First-principles data

| formula | space group | case | functional | remark | result | experiment |
|---|---|---|---|---|---|---|
| La2RhPt6B | R-3m | - | DFT-r2SCAN | - | interband ε2 (3 eV) 12; interband ε2 (5 eV) 7.9 | - |
| calcium titanate | P2<sub>1</sub>/c | at 300 K | DFT-r2SCAN | - | lattice thermal conductivity (a) 4.7 W/(m K); lattice thermal conductivity (b) 4.6 W/(m K); lattice thermal conductivity (c) 4.0 W/(m K) | CaTiO3 (Pnma): thermal conductivity 4.7 W/(m K) (298 K), thermal conductivity 4.06 W/(m K) (polycrystal, 95.2% dense, 320 K, less the electrons' part, laser flash) |
| Zn2MoO4(TeO3) | P21 | Te vacancy | DFT-HSE06 | further charges may be stable | transition level above valence band (+1/0) 1.78 eV; transition level below conduction band (+1/0) 3.02 eV; transition level above valence band (0/-2) 2.88 eV; transition level below conduction band (0/-2) 1.92 eV; transition level above valence band (-2/-4) 3.59 eV; transition level below conduction band (-2/-4) 1.21 eV | - |
| potassium hexaiodorhenate | P2<sub>1</sub>/c | at 300 K | r2SCAN+rVV10 | - | lattice thermal conductivity within one 100 nm grain (a) 0.26 W/(m K); lattice thermal conductivity within one 100 nm grain (b) 0.29 W/(m K); lattice thermal conductivity within one 100 nm grain (c) 0.29 W/(m K) | - |
| FrPt(SO4)2 | P-1 | - | DFT-r2SCAN | - | electron density of states mass 10 m_e; effective density of conduction states at 300 K 8e+20 per cm³; distance to the next conduction band of its spin 2.86 eV; hole mass 5.7 m_e; hole density of states mass 6.9 m_e; effective density of valence states at 300 K 4.6e+20 per cm³ | - |
| Au<sub>3</sub>NbTe<sub>2</sub>Se<sub>2</sub> | Cmm2 | - | r2SCAN and r2SCAN+rVV10 | - | refractive indices for light polarised (along a) 3.057; refractive indices for light polarised (along b) 3.037; refractive indices for light polarised (along c) 2.968 | - |
| β-ditantalum nitride | - | cadmium substitutional on tantalum (Cd<sub>Ta</sub>), 1 in 18 | optB88-vdW | doubtful: it includes the strain energy of another functional's geometry | substitution energy 3.22 eV | - |
| Sc<sub>6</sub>NiZn<sub>5</sub> | Cmmm | - | DFT-r2SCAN | - | bulk modulus 87 GPa | - |